- AgSeO4 in P-1, triclinic: r2SCAN dE_g/dP 0.3 meV/GPa, computed volume deformation potential of the band gap aV -0.01 eV, computed dE_g^dir/d ln V -0.12 eV, relative change in magnetic moment per unit volumetric strain, (dM/M)/(dV/V) -0.04, modulus of hydrostatic compression 22.7 GPa
- C6H12ClCuNO5 in Cc, monoclinic: r2SCAN+rVV10 dE_g/dP 10.4 meV/GPa, computed volume deformation potential of the band gap aV -0.26 eV, computed dE_g^dir/d ln V 1.19 eV, modulus of hydrostatic compression 25.1 GPa
- Li2CaSiS4 in I-42m, tetragonal: r2SCAN dE_g/dP -11.4 meV/GPa, computed volume deformation potential of the band gap aV 0.54 eV, computed dE_g^dir/d ln V 0.54 eV, modulus of hydrostatic compression 47.7 GPa
- Ba3Fe2PtO9 in P63mc, hexagonal: r2SCAN+U dE_g/dP 9.8 meV/GPa, computed volume deformation potential of the band gap aV -1.24 eV, computed dE_g^dir/d ln V -1.24 eV, relative change in magnetic moment per unit volumetric strain, (dM/M)/(dV/V) 0.50, modulus of hydrostatic compression 127 GPa
- CrV3O9 in C2/c, monoclinic: r2SCAN+U dE_g/dP -50.3 meV/GPa, computed volume deformation potential of the band gap aV 2.14 eV, computed dE_g^dir/d ln V 2.00 eV, relative change in magnetic moment per unit volumetric strain, (dM/M)/(dV/V) 0.07, modulus of hydrostatic compression 42.5 GPa
- orthorhombic YP5O14: r2SCAN dE_g/dP 54.3 meV/GPa, computed volume deformation potential of the band gap aV -3.73 eV, computed dE_g^dir/d ln V -3.73 eV, modulus of hydrostatic compression 68.8 GPa
- SrMo2O4(AsO4)2 in P21/c, monoclinic: r2SCAN dE_g/dP 40.7 meV/GPa, computed volume deformation potential of the band gap aV -2.24 eV, computed dE_g^dir/d ln V -1.43 eV, modulus of hydrostatic compression 55.0 GPa
- LiFeGe2O6 in C2/c, monoclinic: r2SCAN+U dE_g/dP -0.2 meV/GPa, computed volume deformation potential of the band gap aV 0.02 eV, computed dE_g^dir/d ln V 0.00 eV, relative change in magnetic moment per unit volumetric strain, (dM/M)/(dV/V) 0.06, modulus of hydrostatic compression 99.2 GPa
- DyGaO3 in Pnma, orthorhombic: r2SCAN (remark: 4f levels left out) dE_g/dP 58.8 meV/GPa, computed volume deformation potential of the band gap aV -12.0 eV, computed dE_g^dir/d ln V -12.0 eV, modulus of hydrostatic compression 205 GPa
- V5O4(BO3)2 in P21212, orthorhombic: r2SCAN+U dE_g/dP -2.8 meV/GPa, computed volume deformation potential of the band gap aV 0.42 eV, computed dE_g^dir/d ln V 0.35 eV, relative change in magnetic moment per unit volumetric strain, (dM/M)/(dV/V) 0.22, modulus of hydrostatic compression 148 GPa
- MgCuP in F-43m, cubic: r2SCAN dE_g/dP -12.6 meV/GPa, computed volume deformation potential of the band gap aV 1.09 eV, computed dE_g^dir/d ln V -4.58 eV, modulus of hydrostatic compression 86.7 GPa
- Ba3MgGe2 in Ibam: r2SCAN dE_g/dP -62.4 meV/GPa, computed volume deformation potential of the band gap aV 1.58 eV, computed dE_g^dir/d ln V 1.58 eV, modulus of hydrostatic compression 25.4 GPa
- FrTiBr3 in C2/m: r2SCAN+U+rVV10 dE_g/dP -72.6 meV/GPa, computed volume deformation potential of the band gap aV 1.32 eV, computed dE_g^dir/d ln V 1.28 eV, relative change in magnetic moment per unit volumetric strain, (dM/M)/(dV/V) 0.02, modulus of hydrostatic compression 18.2 GPa
- Na2BeSiO4 in P21/c: r2SCAN dE_g/dP 75.9 meV/GPa, computed volume deformation potential of the band gap aV -7.03 eV, computed dE_g^dir/d ln V -7.22 eV, modulus of hydrostatic compression 92.5 GPa
- Ruddlesden-Popper Sr2SnO4 in I4/mmm: r2SCAN dE_g/dP 73.3 meV/GPa, computed volume deformation potential of the band gap aV -9.23 eV, computed dE_g^dir/d ln V -9.20 eV, modulus of hydrostatic compression 126 GPa; vs experimental value: bulk modulus = 122 GPa (powder, synchrotron XRD in a diamond anvil cell)
- SrMoO3 in Ibam, orthorhombic: r2SCAN+U dE_g/dP -8.4 meV/GPa, computed volume deformation potential of the band gap aV 1.47 eV, relative change in magnetic moment per unit volumetric strain, (dM/M)/(dV/V) 0.45, modulus of hydrostatic compression 176 GPa
- BaYCuS3 in Cmcm, orthorhombic: r2SCAN dE_g/dP -13.7 meV/GPa, computed volume deformation potential of the band gap aV 0.79 eV, computed dE_g^dir/d ln V -0.03 eV, modulus of hydrostatic compression 58.0 GPa
- Cu2Ge3O8 in C2/m, monoclinic: r2SCAN dE_g/dP -8.1 meV/GPa, computed volume deformation potential of the band gap aV 1.27 eV, computed dE_g^dir/d ln V 1.22 eV, relative change in magnetic moment per unit volumetric strain, (dM/M)/(dV/V) 0.03, modulus of hydrostatic compression 157 GPa
- CeFe3(BO3)4 in R32, rhombohedral: r2SCAN+U dE_g/dP -14.1 meV/GPa, computed volume deformation potential of the band gap aV 2.34 eV, computed dE_g^dir/d ln V 2.31 eV, relative change in magnetic moment per unit volumetric strain, (dM/M)/(dV/V) 0.05, modulus of hydrostatic compression 167 GPa
- K2ZnP4O12 in Cc: r2SCAN dE_g/dP 65.0 meV/GPa, computed volume deformation potential of the band gap aV -2.57 eV, computed dE_g^dir/d ln V -2.57 eV, modulus of hydrostatic compression 39.5 GPa
- Fr2MgF4 in I4/mmm: r2SCAN dE_g/dP 199 meV/GPa, computed volume deformation potential of the band gap aV -6.21 eV, computed dE_g^dir/d ln V -6.45 eV, modulus of hydrostatic compression 31.3 GPa
- K2HgS2 in Pbcm, orthorhombic: r2SCAN+rVV10 dE_g/dP 7.8 meV/GPa, computed volume deformation potential of the band gap aV -0.14 eV, computed dE_g^dir/d ln V -0.14 eV, modulus of hydrostatic compression 18.4 GPa
- RbCuFe(PO4)2 in P21/c, monoclinic: r2SCAN+U dE_g/dP -0.3 meV/GPa, computed volume deformation potential of the band gap aV 0.02 eV, computed dE_g^dir/d ln V 0.10 eV, relative change in magnetic moment per unit volumetric strain, (dM/M)/(dV/V) 0.03, modulus of hydrostatic compression 77.8 GPa
- MnZr(AsO4)2 in I-4m2, tetragonal: r2SCAN+U dE_g/dP -19.9 meV/GPa, computed volume deformation potential of the band gap aV 3.10 eV, computed dE_g^dir/d ln V 3.11 eV, relative change in magnetic moment per unit volumetric strain, (dM/M)/(dV/V) 0.05, modulus of hydrostatic compression 155 GPa